Computed values

DFT-r2SCAN predicts that trigonal W₂Hf₂Ba₅O₁₅ [P-3m1] has a bulk modulus B of 128 GPa. DFT-r2SCAN predicts that tetragonal Ir₃MnY₂P₄ [P-4m2] has a partial DOS of Y 4d states at EF per eV and Y atom of 0.33, a partial DOS of Mn 3d states at EF per eV and Mn atom of 0.54, a partial DOS of Ir 5d states at EF per eV and Ir atom of 0.30 and a partial DOS of P 3p states at EF per eV and P atom of 0.16. r2SCAN + spin-orbit coupling predicts that Fe2RhPt4Cu [P4mm] has a Cu orbital magnetic moment (spin quantization axis along c) of -0.005 μB. DFT-r2SCAN predicts that cubic PtRhYCa [F-43m] has an average net Bader charge per Ca atom of 1.31 e, an average net Bader charge per Y atom of 1.69 e, an average net Bader charge per Rh atom of -1.30 e and an average net Bader charge per Pt atom of -1.70 e. DFT-HSE06 gives rhombohedral Ca₂PF [R-3m] a computed electronic band gap of 1.96 eV. r2SCAN+D4 predicts that monoclinic Ga₂STe₂ [Cc] has a ⟨ε∞⟩ of 7.485 and a polarization-averaged long-wavelength refractive index of 2.736. DFT-HSE06 gives a (1 1 0) slab of orthorhombic BeP₂O₆ (beryllium metaphosphate) [C222₁] (O-terminated, with O, P, O and BePO beneath, from the bulk band edges) a surface ionisation energy of 11.71 eV. DFT-r2SCAN predicts that orthorhombic AuYSi [Immm] has a ρλ along the worst axis of 39.6 ×10⁻¹⁶ Ω m². HSEsol predicts that alpha-Fe2O3 [R-3c] has a c33 of 341 GPa, a c44 of 94.2 GPa and a c66 of 101 GPa. Experiment gives it a C33 of 299.2 GPa (single crystal, 298 K, ultrasonic), a C44 of 85.3 GPa (hematite, single crystal, natural crystal, slightly imperfect) and a C66 of 93.5 GPa (hematite, single crystal). r2SCAN + spin-orbit coupling gives electrons in SrIr2P2 [P3221] (remark: The undoped crystal's own electrons and holes change the coefficient by 10 μV/K or more up to 10¹⁸ per cm³ at 300 K, up to 10²⁰ at 600 K and up to 10²⁰ at 900 K, and the second set's often at heavier doping and lower temperature too. Those values hang on the gap, and on giving electrons and holes the same relaxation time. r2SCAN usually makes a gap too narrow. HSE06 gives these bands a gap of 0.51 eV) a thermoelectric power (TEP) at room temperature with doping of 1e+18 per cubic centimetre of -473 μV/K, a thermoelectric power (TEP) at room temperature with doping of 1e+19 per cubic centimetre of -385 μV/K, a thermoelectric power (TEP) at room temperature with doping of 1e+20 per cubic centimetre of -204 μV/K and a thermoelectric power (TEP) at room temperature with doping of 1e+21 per cubic centimetre of -81 μV/K. DFT-r2SCAN gives the (110) surface of InAlN2 [Pna21] (ending in In over N, from the bulk band edges) a surface ionisation energy of 5.73 eV. DFT-PBEsol predicts that rhombohedral ordered Ge₁.₅Si₁.₅N₄ [R3] (-0.75% biaxial strain in the (0001) plane) has a computed electronic band gap of 3.13 eV. DFT-HSE06 gives PbGeAs2 [I-42d] a lowest optical-branch frequency at the BZ center (negative for an imaginary mode) of 35.57 cm-1. DFT-r2SCAN predicts that orthorhombic Rh₂CoSc₆ [Fmmm] (remark: metallic, and in good metals electrons carry most of the heat) has a K/G of 1.87, a vl of 4.97 km s⁻¹, a transverse elastic wave velocity vt of 2.78 km s⁻¹, an average sound speed v_avg of 3.09 km s⁻¹, a Debye temperature (ΘD) of 342 K and a glass limit of κ_lat of 0.81 W/m-K. r2SCAN+rVV10 predicts that ilmenite-type CaSnO₃(10-14)/InGaSb₂(100) [zincblende (110)] has a separation work of 0.53 J/m², a shortest distance across the interface of 1.92 Å and an interface dipole of -0.23 eV. DFT-r2SCAN predicts that Mn2CrGa [P4/mmm] has a density of states at the Fermi level of 0.52 per eV per atom. r2SCAN+rVV10 with HSE06 band edges gives the Sr vacancy in monoclinic Sr₆SeS₅ [C2/m] (site 8j at 0.25 0.33 0.75, in the growth that favours it most) a defect formation energy E^f for a mid-gap Fermi level of 1.44 eV. r2SCAN+rVV10 gives USn2F8 [C2/m] a me* along b of 12 m0. HSE06+D3(BJ) predicts that triclinic C₂H₆N₁₀O₂ [P-1] (at 6 GPa) (remark: without LO-TO splitting) has a highest optical phonon frequency at Γ of 3204 cm-1. PBEsol+DMFT predicts that a neutral Zr-on-Hf antisite in cubic FeMnZrHf [F-43m] (32-atom cell) has a maximum long-time d-shell magnetic moment in the paramagnetic phase of 0.517 μB and a largest instantaneous d-electron local moment of 1.899 μB. r2SCAN with HSE06 band edges predicts that Ca-site La in orthorhombic Ti₂CaO₅ [Pbam] (remark: further charges may be stable; Its formation energy is below zero at every Fermi level, so either the crystal takes up this defect in bulk, or a competing phase that would limit it isn't listed) has an E_ZPL (hole capture, initial charge 0) of 3.69 eV, a lattice reorganization energy λ (h⁺ capture, initial q = 0) of 0.58 eV, an average vibrational quantum for hole capture by a center of charge 0 of 84 meV, a lower limit of the Huang-Rhys parameter for hole capture at q = 0 of 6.9, a classical activation barrier to radiationless hole capture at a centre of charge 0 of 4.16 eV and an Eem (radiative h⁺ capture, initial charge 0) of 3.11 eV. DFT-r2SCAN predicts that trigonal Cd₂RaSb₂ [P-3m1] (at 2 GPa) (remark: without LO-TO splitting) has a highest optical phonon frequency at Γ of 143 cm-1. r2SCAN with HSE06 band edges predicts that SbSi/a-HfO₂ (remark: a learned potential made the glass; doubtful) has a ΦBp of 3.774 eV. DFT-HSE06 gives Na2ThP2 [P-3m1] (+4.5% uniaxial strain along [0001]) a computed minimum direct band gap of 2.216 eV. r2SCAN+rVV10 predicts that the Ag(100)/1L-Bi₂Se₃ junction has an unrelaxed W_sep of 0.822 J/m², an out-of-plane spacing between the 2D layer and the electrode of 2.456 Å, a work function Φ of the contact of 4.331 eV and a vacuum level shift on adding the 2D layer of 0.225 eV. SevenNet-l3i5 (machine-learned potential) predicts that monoclinic Au₅V [P2/m] (+1.5% biaxial strain in the (001) plane, other dimensions held) has a maximum phonon frequency at Γ (simulation cell) of 155.9 cm-1, an E_strained − E_unstrained of 6.204 meV/atom and an average in-plane stress (tensile positive) of 3.603 GPa. DFT-HSE06 gives layered lithium chromium oxide [R-3m] a high-frequency dielectric constant of 4.14, an index of refraction (n) of 2.03, a linear birefringence of 0.326, a sub-bandgap reflectance of 0.116 and an optical polarizability of 4.26 Å³ per formula unit. DFT-r2SCAN predicts that orthorhombic UGd₂O₆ [Immm] has a spin-spiral stabilization energy relative to the most stable collinear configuration of 0.0 meV per magnetic atom, a spin rotation per unit length along the spiral propagation direction of 0 ° per nm and a deviation from collinearity of the nearest mutually rotated spins in the spin spiral of 0.00 degrees. DFT-r2SCAN predicts that triclinic AlPdF₆ [P-1] has a ∂Eg/∂p of -15.0 meV/GPa, a computed volume deformation potential of the band gap aV of 0.67 eV, a computed aV (lowest direct gap) of 0.72 eV, a fractional change in magnetic moment per fractional change in volume of -0.02 and a hydrostatic bulk modulus of 44.7 GPa. DFT-PBEsol predicts that orthorhombic Cu₃Li [Pmm2] has a volume per atom of 11.5 Å^3/atom. DFT-r2SCAN predicts that Ba2SbSiAs [P21/m] has a computed electronic band gap of 0.00 eV. r2SCAN + spin-orbit coupling gives conduction electrons in tetragonal AlSrGeF [P4/nmm] (remark: The undoped crystal's own electrons and holes change the coefficient by 10 μV/K or more up to 10²⁰ per cm³ at 300 K, up to 10²⁰ at 600 K and up to 10²⁰ at 900 K, and the second set's often at heavier doping and lower temperature too. Those values, of which some even have their sign reversed, hang on the overlap, and on giving electrons and holes the same relaxation time. r2SCAN can close a real gap. HSE06 gives these bands no gap) a thermoelectric power (TEP) at room temperature with doping of 1e+18 per cubic centimetre of 42 μV/K, a thermoelectric power (TEP) at room temperature with doping of 1e+19 per cubic centimetre of 38 μV/K and a thermoelectric power (TEP) at room temperature with doping of 1e+21 per cubic centimetre of -26 μV/K.